Calculated properties

* Ti2Mn4NiAl3 (R-3m): DFT (PBEsol) (remark: the magnetic order is undecided) largest atomic moment 1.50 μB, magnetisation 0.46 T, size of the spin polarisation at Fermi level 86 %, lead of parallel spins over the best other order 3 meV per magnetic atom
* CuAu2O4 (I41/a): HSE06 hybrid DFT largest atomic moment 0.71 μB, magnetisation 0.11 T, lead of parallel spins over the best other order 1 meV per magnetic atom
* Ni2 O6 Si1 Ti1 (P-1): r2SCAN+U largest atomic moment 1.71 μB, magnetisation 0.00 T, lead of parallel spins over the best other order -3 meV per magnetic atom
* F5 K1 Mn2 (Cmmm): r2SCAN+U largest atomic moment 4.21 μB, magnetisation 0.00 T, lead of parallel spins over the best other order -25 meV per magnetic atom
* Mg1 Mn1 Ta2 (P4/nmm): r2SCAN meta-GGA (remark: the magnetic order is undecided) largest atomic moment 0.08 μB, magnetisation 0.00 T, size of the spin polarisation at Fermi level 5 %, lead of parallel spins over the best other order 0.0 meV per magnetic atom
* germanium carbide (P-3): r2SCAN+rVV10 (remark: the magnetic order is undecided) largest atomic moment 0.22 μB, magnetisation 0.02 T, size of the spin polarisation at Fermi level 1 %
* Al1 Ni4 (I4/m): r2SCAN meta-GGA largest atomic moment 0.44 μB, magnetisation 0.33 T, size of the spin polarisation at Fermi level 53 %, lead of parallel spins over the best other order 11 meV per magnetic atom
* NpHO (R-3m): r2SCAN meta-GGA largest atomic moment 3.22 μB, magnetisation 0.00 T
* Cs1 O8 P2 Re1 (P-3): r2SCAN meta-GGA (remark: the magnetic order is undecided) largest atomic moment 0.93 μB, magnetisation 0.00 T, lead of parallel spins over the best other order -1 meV per magnetic atom
* D019 Fe3Ge (P63/mmc): r2SCAN meta-GGA largest atomic moment 2.67 μB, magnetisation 1.81 T, size of the spin polarisation at Fermi level 25 %, lead of parallel spins over the best other order 66 meV per magnetic atom [measured: ordered moment 2 μB (hexagonal kagome, Mn3Sn type, for Fe), saturation moment per atom 1.637 μB (hexagonal DO19, 5 K, VSM magnetometry)]
* V2WO7 (P21/c): r2SCAN+U+rVV10 (remark: the magnetic order is undecided) largest atomic moment 0.77 μB, magnetisation 0.00 T, lead of parallel spins over the best other order -5 meV per magnetic atom
* B1 Ti3 (I4/mmm): r2SCAN meta-GGA largest atomic moment 0.61 μB, magnetisation 0.08 T, size of the spin polarisation at Fermi level 6 %, lead of parallel spins over the best other order -18 meV per magnetic atom
* Fe2 Mo1 O6 (Pbcn): r2SCAN+U largest atomic moment 3.79 μB, magnetisation 0.00 T, lead of parallel spins over the best other order -221 meV per magnetic atom
* bismuth nickel manganese oxide (P2<sub>1</sub>/c): r2SCAN meta-GGA largest atomic moment 2.61 μB, magnetisation 0.51 T, lead of parallel spins over the best other order 4 meV per magnetic atom [measured: Bi2NiMnO6 (monoclinic double perovskite, C2): saturation moment per atom 0.41 μB (ceramic, 5 K, magnetic hysteresis loop)]
* Si1 Y2 (I4/mmm): r2SCAN meta-GGA (remark: the magnetic order is undecided) largest atomic moment 0.12 μB, magnetisation 0.07 T, size of the spin polarisation at Fermi level 16 %, lead of parallel spins over the best other order 3 meV per magnetic atom
* Mn2 S10 Ta5 (C222<sub>1</sub>): r2SCAN+rVV10 largest atomic moment 4.11 μB, magnetisation 0.00 T, size of the spin polarisation at Fermi level 0.00 %, lead of parallel spins over the best other order -6 meV per magnetic atom